Calculated properties

When TiRu6Rh [Fm-3m] is calculated with MS-B86bl, the formation energy is -0.08 eV/atom.

When YLuZr2Co2Ni2Al2 [Pmm2] is calculated with BEEF-vdW (remark: doubtful: it includes the strain energy of another functional's geometry), the formation energy is -0.46 eV/atom.

We ran r²SCAN on yttrium cobalt silicide (YCoSi2) [Cmcm] and found that its formation energy is -0.75 eV/atom.

When YbRu2Al10 [Cmcm] is calculated with r²SCAN, the formation energy is -0.53 eV/atom.

When scandium gold antimonide (ScAuSb2) [P4/nmm] is calculated with r²SCAN, the formation energy is -0.50 eV/atom.

We ran LDA on titanium niobium tantalum carbide (TiNbTa4C6) [C2/m] (remark: doubtful: it includes the strain energy of another functional's geometry) and found that its formation energy is -0.76 eV/atom.

We ran r²SCAN on scandium zirconium arsenide (Sc3ZrAs2) [P-4m2] and found that its formation energy is -1.09 eV/atom.

When Eu5O4(SeO3)2Br3 [C2/m] is calculated with r²SCAN, the formation energy is -2.33 eV/atom.

When lead cadmium tin selenide (PbCdSn2Se4) [C2/m] is calculated with LDA (remark: doubtful: it includes the strain energy of another functional's geometry), the formation energy is -0.43 eV/atom.

When intermetallic Ca2Pd2Sn [Fdd2] is calculated with r²SCAN, the formation energy is -0.81 eV/atom.

When intermetallic Sc3Zr [P21/m] is calculated with TM (remark: doubtful: it includes the strain energy of another functional's geometry), the formation energy is 0.00 eV/atom.

When K6H5Cl [C2/m] is calculated with r²SCAN, the formation energy is -0.60 eV/atom.

When Ca2Co2SiN [Immm] is calculated with GGA-PBEsol, the formation energy is -0.70 eV/atom.

When holmium manganite [P63cm] is calculated with vdW-DF3-opt2, the formation energy is -2.89 eV/atom.

When magnesium mercury zinc oxide (MgHg2Zn3O6) [P3m1] is calculated with optPBE-vdW, the formation energy is -1.33 eV/atom.

When platinum silicide (Pt4Si) [I4/m] is calculated with RPA@r²SCAN, the formation energy is -0.21 eV/atom.

We ran r²SCAN+rVV10 on diindium pentatelluride [I4/m] and found that its formation energy is -0.31 eV/atom. When In2Te5 (phase not stated) is measured, the formation enthalpy is -175.3 kJ/mol (298.15 K).

When Cr2SiO4 [Fddd] is calculated with optB88-vdW, the formation energy is -2.17 eV/atom.

When rock-salt cobaltous oxide [Fm-3m] is calculated with GGA-PBE, the formation energy is -0.60 eV/atom. Measurements on CoO (Fm-3m) find a formation enthalpy of -237.7 kJ/mol (298 K, Kubaschewski thermochemical tables).

When 1T-germanium(II) iodide is calculated with r²SCAN+rVV10, the formation energy is -0.31 eV/atom. As measured, GeI2 (P-3m1) has a formation enthalpy of -92 kJ/mol (298 K).

We ran RPA@r²SCAN on Ti3Sn [Pm-3m] and found that its formation energy is -0.32 eV/atom.

When Sr2TiTaO6 [P-1] is calculated with r²SCAN+U, the formation energy is -3.41 eV/atom.

When Ag4SF4 [C2/m] is calculated with r²SCAN, the formation energy is -1.01 eV/atom.

We ran r²SCAN on Ru3Co2Al5 [R-3m] and found that its formation energy is -0.67 eV/atom.